Task: estimate the r2SCAN result for Ca₃PdAl₃ intermetallic (C2/m).
Answer: shear modulus 22.5 GPa, Young's modulus 57.8 GPa, Poisson ratio 0.29, density 2.92 g/cm³, hydrostatic bulk modulus 43.7 GPa and universal anisotropy index 1.4

Task: estimate the r2SCAN+U result for MgFeO(PO4) (Cc).
Answer: Neel temperature 120 K, mean field temperature 500 K, Curie Weiss temperature -520 K, magnon bandwidth 51 meV, fastest magnon speed 26 km/s and slowest magnon speed 3.2 km/s

Q: What does r2SCAN+U give for BaCu₂Ge₃O₉·H₂O (Cmcm)?
A: The quadrupole coupling size (Cu) is 67.4 MHz, the highest NQR line (Cu) is 33.8 MHz, the field gradient Vzz (H) is 3.27 ×10²¹ V/m², the field gradient's asymmetry (H) is 0.10, the quadrupole coupling size (H) is 0.226 MHz and the highest NQR line (H) is 0.175 MHz.

Q: What does r2SCAN+U shifted to the HSE06 gap give for Li4MnCr3(PO4)4 (Pm)?
A: The onset of direct absorption at 1 per μm is 3.52 eV, the computed onset above band gap is 0.03 eV, the onset of direct absorption at 10 per μm is 7.52 eV, the direct absorption at 589 nm is 0.00 per μm and the efficiency of an ideal solar cell 0.5 μm thick by direct absorption is 1.0 %.

Task: estimate the BLYP result for KLiTe (P-6m2).
Answer: volume 34 Å³/atom
In the lab, KLiTe (P4/nmm) shows a volume of 30.12 Å³/atom (diffraction).

Q: What does PET-MAD-S 1.6 (machine-learned potential) give for the hafnium tungsten nitride HfW₃N₄ (C2/m)?
A: The lowest optical phonon at the zone centre (negative if imaginary) is 110.2 cm⁻¹.

Task: estimate the r2SCAN+rVV10 result for LiSO₃F (C2/m).
Answer: work of adhesion to Ag(001) by r2SCAN+rVV10 0.12 J/m²

Q: What does r2SCAN give for Sr₄N₂HBr (R3̄m)?
A: The mean on site force constant (Sr) is 98 N/m, the mean on site force constant (N) is 90 N/m, the mean on site force constant (H) is 22 N/m and the mean on site force constant (Br) is 49 N/m.

Task: estimate the PBEsol result for the rubidium silver gold sulfide RbAg₂AuS₂ (C2/c).
Answer: hole mass (harmonic mean over directions) 0.479 m_e

Task: estimate the HSE06+SOC result for valence-band holes in Cs₂PdI₂Br₄ (I4/mmm).
Answer: highest power factor over relaxation time (300 K) 8.4 ×10¹⁰ W/(m K² s), highest power factor over relaxation time (600 K) 21 ×10¹⁰ W/(m K² s) and highest power factor over relaxation time (900 K) 31 ×10¹⁰ W/(m K² s)

Task: estimate the r2SCAN+rVV10 result for the silver scandium telluride Ag₂ScTe₃ (C2/m).
Answer: mean Bader charge (Ag) 0.06 e, mean Bader charge (Sc) 1.65 e and mean Bader charge (Te) -0.59 e

Q: What does r2SCAN give for Sc₆SbS₅ (C2/m)?
A: The interband ε2 (0.5 eV) is 50, the interband ε2 (0.75 eV) is 36, the interband ε2 (1 eV) is 16, the interband ε2 (1.25 eV) is 8.3, the interband ε2 (1.5 eV) is 5.6 and the interband ε2 (2 eV) is 3.9.